Calculated properties

In experiments on LaVO4 (monoclinic monazite, P21/c), the band gap is 3.4 eV (powder, 300 K, diffuse reflectance). HSE06 gives tetragonal LaVO4 [P4/nbm, No. 125] a calculated direct band gap of 4.09 eV and a bandgap calculated with spin–orbit coupling (SOC) of 4.04 eV.
As measured, In0.75Ga0.25As (alloy, F-43m) has a band gap of 0.57 eV (12 K, band-to-band photoluminescence peak). HSE06 gives luzonite-type In0.75Ga0.25As [P-43m, No. 215] a calculated direct band gap of 0.58 eV, a bandgap calculated with spin–orbit coupling (SOC) of 0.46 eV and a calculated spin-orbit-corrected direct band-gap energy of 0.46 eV.
In experiments on Zn2Ti3O8 (P4332), the density is 4.52 g/cm³ (ordered spinel, X-ray density). HSE06 predicts that Zn2Ti3O8 [P4332] has a calculated direct band gap of 4.49 eV, a crystallographic density D_x of 4.53 g/cc and an energy relative to the most stable decomposition products of -13 meV atom⁻¹.
r2SCAN predicts that monoclinic GdTiO3Cl [C2/m, No. 12] has a calculated direct band gap of 3.71 eV.
r²SCAN+rVV10 predicts that triclinic C17H13N3O2S [P-1, No. 2] has a calculated direct band gap of 2.64 eV.
HSE06 gives monoclinic NaMgScWO6 [P2_1, No. 4] a calculated direct band gap of 5.16 eV.
r²SCAN+rVV10 predicts that orthorhombic BaCu2Te2 [Pnma, No. 62] has a calculated direct band gap of 0.74 eV and a bandgap calculated with spin–orbit coupling (SOC) of 0.63 eV.
HSE06 gives tetragonal Ba2NpSe2S2 [I4/mmm, No. 139] a calculated direct band gap of 2.27 eV.